Computed values

Zn3Mn2Ta4O16 (P1) | r2SCAN+U | B/G 2.83 | longitudinal wave velocity 4.99 km s⁻¹ | sound velocity v_T (shear mode) 2.45 km s⁻¹ | mean sound velocity v_m 2.75 km s⁻¹ | T_D 362 K | κ_ph,min 1.1 W m⁻¹ K⁻¹
HfZr4MoN6 (P3m1, No. 156), W on the Zr site (site 1 of 4), 1 in 16 | PBEsol+DMFT | largest lasting magnetic moment of any d shell in the paramagnetic regime 0.207 μB | maximum equal-time d-shell moment 1.736 μB
Hf2Pt9Ga (P4/mmm, No. 123), neutral Pt-on-Hf antisite defect, 24-atom cell | N12 | mean density of states in a window of roughly ±0.4 eV centred on E_F 0.755 states/eV per atom
Cs2BeZrSe4 (Fddd, No. 70) | r2SCAN+rVV10 | number of electrons in occupied 5p states per Cs atom 6.0 | normalized first moment of the occupied Cs 5p projected density of states about the VBM -7.98 eV | number of electrons in occupied 4d states per Zr atom 2.8 | number of electrons in occupied 4p states per Se atom 4.7 | normalized first moment of the occupied Se 4p projected density of states about the VBM -1.60 eV
scheelite-type HfGeO4 | r2SCAN+D3 | isotropic shear modulus 106 GPa | Young's modulus (isotropic average) 278 GPa | isotropic Poisson's ratio 0.309 | C11 449 GPa | C12 185 GPa | C13 147 GPa
spinel MgSc2Se4 (Fd-3m), holes | HSE06 + SOC | Seebeck coefficient at 300 K and a carrier concentration of 1e+18 cm⁻³ 506 uV/K | Seebeck coefficient at 300 K and a carrier concentration of 1e+19 cm⁻³ 310 uV/K | Seebeck coefficient at 300 K and a carrier concentration of 1e+20 cm⁻³ 133 uV/K | Seebeck coefficient at 300 K and a carrier concentration of 1e+21 cm⁻³ 37 uV/K
MgAl2TiO6 (R3), Si on Al's site, site 3a at 0 0 0.21 | DFT-HSE06 | transition level ε(+/0) measured from the VBM 4.55 eV | transition level ε(+/0) measured down from the CBM 0.69 eV
Ag2CdZrS4 (I-42m, No. 121), -0.5% biaxial strain in the (100) plane | mBEEF | strain-induced change in total energy 0.228 meV atom⁻¹ | direction-averaged in-plane stress σ_ip (positive for tension) -0.203 GPa
GdGa2 (P6/mmm, No. 191) | DFT-PBEsol | mean density of states in a window of roughly ±0.2 eV centred on E_F 0.474 states/eV per atom | average Fermi velocity 5.186 10⁵ m/s | DOS spin polarization near E_F -18.48 % | maximum local spin moment 6.845 μB
Bi4SiSe7 (P-3m1, No. 164), hole carriers | r2SCAN + SOC (remark: The undoped crystal's own electrons and holes change the coefficient by 10 μV/K or more up to 10¹⁹ per cm³ at 300 K, up to 10²⁰ at 600 K and up to 10²¹ at 900 K, and the second set's often at heavier doping and lower temperature too. Those values, of which some even have their sign reversed, hang on the gap, and on giving electrons and holes the same relaxation time. r2SCAN usually makes a gap too narrow. HSE06 gives these bands a gap of 0.22 eV) | Seebeck coefficient at 300 K and a carrier concentration of 1e+19 cm⁻³ 346 uV/K | Seebeck coefficient at 300 K and a carrier concentration of 1e+20 cm⁻³ 214 uV/K
CrB-type ZrPt, (0 1 0) surface plane | DFT-r2SCAN | workfunction 3.79 eV
Ag2AuCu5 (Amm2), at 10 GPa | DFT-PBEsol | optical reflectivity at a wavelength of 589 nm 71.71 % | refractive index at 589 nm 1.116 | extinction coefficient at 589 nm 3.362 | refractive index at 193 nm 1.173 | extinction coefficient at 193 nm 1.444
K2CuF8 (C2/m, No. 12) | DFT-r2SCAN | valence band effective density of states N_v at 300 K 2e+21 cm^-3 | separation of the two highest valence bands in the VBM spin channel 0.61 eV | energy offset to the valence-band maximum of the other spin channel 0.50 eV
CoIr (R-3m, No. 166) | DFT-r2SCAN | size of the spin moment per cobalt atom with spin-orbit interaction included 1.98 μB
Cs2PbCd2Se4 (C2/m, No. 12) | r2SCAN+rVV10 shifted to the HSE06 gap | refractive index in the long-wavelength limit 2.45 | ε_∞ 6.01 | refractive index at 589 nm 2.66 | birefringence Δn at long wavelengths 0.069 | birefringence Δn at 589 nm 0.089 | direct absorption edge (α = 1 μm⁻¹) 2.74 eV
Mn2Co21B6 (Fm-3m, No. 225), (1 1 1) surface plane, outermost layer Mn, subsurface 3 B | DFT-r2SCAN | workfunction 5.06 eV
CuZn3InS5 (P1) | the study of doping limits (r2SCAN, against HSE06's band edges) | n-type dopability limit below the conduction-band minimum (CBM) 0.64 eV | E_F − E_V at the p-type doping limit 0.52 eV | larger of the doping-limit offsets E_C − E_lim(n) and E_lim(p) − E_V 0.64 eV
h-BN (P63/mmc), Al on B's site next to a vacancy of N | DFT-HSE06 (remark: shallow levels aren't counted) | most positive stable net charge 1 e
InSbTe3 (R3m) | DFT-HSE06 | calculated minimum direct band gap 0.86 eV | calculated electronic band gap E_g with SOC included 0.13 eV
CoAu5Zn6 (C2/m, No. 12) | DFT-r2SCAN | product of resistivity and electron mean free path along the least favourable axis 19.2 ×10⁻¹⁶ Ω m²
film of NiGe (101) on SrZn2P2 (0001) | r2SCAN+rVV10 (remark: this method failed a lab check: work of separation) | separation work 1.61 J/m²
LaV3O9 (P21/m, No. 11), Zr on the La site | r2SCAN with HSE06 band edges | no. of unpaired electrons for defect charge +1 0.00 | no. of unpaired electrons for defect charge 0 1
cubic CsSnCl3 (Pm-3m) | r2SCAN+rVV10 | V/N 33.6 Å³ per atom; vs measured: volume = 33.35 Å³/atom (diffraction)
dehydroxylated pyrophyllite (Al2Si4O11) (P-1) | SevenNet-l3i5+D3(BJ) (machine-learned potential) (remark: without LO-TO splitting) | ω_max(Γ) 1104 cm-1